When Li2ZnSn (space group F-43m) is calculated with GGA-PBE, the magnetic moment is 0.00 μB/atom.
When ordered In0.75Ga0.25Te0.5S0.5 (space group P3m1) ((0001) biaxial strain, ε = +1.5%) is calculated with PBE+D3(BJ) (remark: doubtful: the gap is so narrow that the bands may be inverted), the direction-averaged hole mass m_h (harmonic mean) is 0.190 m₀.
When La2Mn2O5 (space group Cmcm) is calculated with r²SCAN+U, the largest atomic magnetic moment is 4.06 μB, the saturation magnetic polarisation J_s is 0.00 T and the E(lowest non-FM order) − E(FM) is -20 meV per magnetic atom.
We ran GGA-PBEsol on SrPd2H3 (space group I4/mmm) and found that its magnetic moment is 0.00 μB/atom.
We ran r²SCAN on LaB2C6 (space group Amm2) and found that its theoretical bandgap energy is 0.00 eV.
When Tl2PbZrS4 (space group C2/c) is calculated with r²SCAN+rVV10, the shear elastic modulus is 26 GPa and the Young's modulus is 65 GPa.
When YMnO3 (hexagonal, P63cm) is measured, the density is 5.14 g/cm³ (single crystal). We ran r²SCAN+U+rVV10 on perovskite yttrium manganate and found that its mass density is 5.65 g cm⁻³ and its formation energy ΔE_cp relative to the most competing phases is -50 meV per atom.
Experiment gives BiSI (Pnma) a volume of 29.62 Å³/atom (diffraction). When bismuth thioiodide (BiSI) (space group I41md) is calculated with r²SCAN, the cell volume per atom is 35.5 A^3/atom.
When lanthanum monohydride (LaH) (space group P63/mmc) is calculated with GGA-PBEsol, the D(E) averaged from about 0.2 eV below to about 0.2 eV above E_F is 0.673 states/eV per atom, the mean magnitude of the group velocity on the Fermi surface is 3.307 10⁵ m/s, the direction-averaged ω_p is 3.755 eV, the basal-plane Drude plasma energy ħω_p is 3.812 eV, the intraband plasma energy for polarisation parallel to the c axis is 3.637 eV and the directionally averaged resistivity–mean free path product is 13.75 10⁻¹⁶ Ω m².
We ran HSE on pentalithium gallate (Li5GaO4) (space group Pbca) and found that its formation energy per atom is -2.00 eV per atom.
We ran r²SCAN on CsNaCdO2 (space group C2/m) and found that its cell volume per atom is 19.5 A^3/atom.
When dilithium tetrafluoroberyllate (Li2BeF4) (space group Fddd) is calculated with HSE, the theoretical bandgap energy is 10.52 eV.
When ordered Sc0.5Ga0.5N (space group P3m1) ((0001) biaxial strain, ε = -2%) is calculated with r²SCAN (remark: doubtful), the direction-averaged hole mass m_h (harmonic mean) is 0.959 m₀.
When ordered Mg0.5Zn0.5Te (space group P-4m2) ((001) biaxial strain, ε = +1%) is calculated with GGA-PBEsol, the lattice strain Δd/d_0 of the (001) planes is -1.192 %.
We ran r²SCAN on ZrFeSi (space group Pnma) and found that its √⟨v_F²⟩ is 2.53 10⁵ m/s.
We ran PET-OMat, harmonic (on a structure that the potential relaxed and DFT didn't) on Mn5Ni6P6 (space group I4/mmm) and found that its MLIP-predicted lowest ω_opt(Γ) (< 0 if imaginary) is 19 cm^-1, its ML-potential frequency of the top Gamma-point phonon excluding the LO shift is 512 cm^-1, its MLIP-predicted frequency of the softest cell-doubling mode (negative for an unstable mode) is -21 cm^-1, its largest imaginary phonon frequency from a machine-learning potential (given as negative, 0 if none) is -21 cm^-1 and its highest phonon frequency from a machine-learned interatomic potential is 514 cm^-1.